bismuth oxide fluoride (BiOF) in P3₁21 by GGA-PBE -> density 8.24 g/cm³, energy above competing phases 142 meV/atom, cohesive energy 3.93 eV/atom; vs experiment: BiOF (E0_1 type, P4/nmm): density = 9.1 g/cm³
Rb₂Te₃ in Cmc2₁ by r2SCAN+rVV10 -> formation energy -0.9 eV/atom
wurtzite indium(III) antimonide by PBE+D3 -> volume 36 Å³/atom; vs experiment: InSb (F-43m): volume = 33.85 Å³/atom (diffraction)
MnFeF₆ in P1̄ by r2SCAN+U (remark: the magnetic order is undecided) -> net magnetic moment 0.0 μB/atom
omega-titanium, P = 6 GPa by LAK (remark: doubtful: the average over energy may be far from the value at the Fermi level itself, and can even change the other way) -> density of states within about 0.2 eV of the Fermi level 0.659 states/eV per atom
scheelite-type AgO₄I by SevenNet-0 (machine-learned potential) -> formation energy -0.2 eV/atom
V₄C₂N in C2/m, treated as non-magnetic by r²SCAN -> density 5.85 g/cm³, cohesive energy 6.34 eV/atom, states at Fermi level 0.486 per eV per atom
KCu₂Se₂ in I4/mmm by r²SCAN -> density 5.02 g/cm³, energy above competing phases -23 meV/atom, cohesive energy 3.39 eV/atom, states at Fermi level 0.52 per eV per atom